Calculated properties

Ga4CdP4Se (R3m, no. 160), -0.5% uniaxial strain parallel to [0001]; r2SCAN meta-GGA; theoretical minimum vertical band gap: 1.666 eV
24R-silicon carbide, temperature: 600 K; r2SCAN meta-GGA; phonon frequency below which 50% of the heat is carried for a grain size of 100 nm: 295 cm^-1; phonon frequency below which 90% of the heat is carried for a grain size of 100 nm: 473 cm^-1
PrNiZn (P-62m); r2SCAN meta-GGA; DOS at E_F: 0.66 per eV per atom
La4ScS7 (Cm); r²SCAN+rVV10; number of electrons in occupied 5d states per La atom: 1.8; number of electrons in occupied 4f states per La atom: 0.2; barycentre of the filled part of the La 4f band referenced to the Fermi energy: -3.28 eV; number of electrons in occupied 3d states per Sc atom: 1.6; number of electrons in occupied 3p states per S atom: 4.6; barycentre of the filled part of the S 3p band referenced to the Fermi energy: -3.93 eV
AgSe2O5 (Pbcn); r2SCAN meta-GGA; conduction-band effective mass along a: 3.9 m0; electron effective mass along c: 4.0 m0; electron effective mass along the b axis: 7.5 m0
AgTlTe (Cmcm); WC (remark: doubtful: the gap is so narrow that the bands may be inverted); hole effective mass (harmonic mean over directions): 0.380 m0
AlFeSc (Imma, no. 74); r2SCAN meta-GGA; main component V_zz of the EFG tensor at Al: 1.64 ×10²¹ V/m²; electric field gradient asymmetry η at the aluminum nucleus: 0.79; absolute value of the nuclear quadrupole coupling constant of aluminum: 5.82 MHz; highest ν_NQR(Al): 1.59 MHz
Nb2CoCa3O9 (P21/c, no. 14); r²SCAN+U; cell volume per atom: 12.0 Å3/atom
SnHgTeO6 (P-31c, no. 163); r2SCAN meta-GGA; theoretical E_g: 1.08 eV
Ga3Co4Ti (I4/mmm, no. 139); r2SCAN meta-GGA; ε_2 at 3 eV excluding the intraband (Drude) term: 18; ε_2 at 5 eV excluding the intraband (Drude) term: 9.0
BiTeCl (P63mc); r²SCAN+rVV10; ΔH_f: -0.72 eV per atom [measured: formation enthalpy = -165 kJ/mol, or -0.571 eV per atom (at 298 K, from vapour pressures)]
GaCuRhIr (F-43m, no. 216); MS2; DOS near E_F (about ±0.2 eV): 0.911 states/eV per atom; mean magnitude of the group velocity on the Fermi surface: 3.854 10⁵ m/s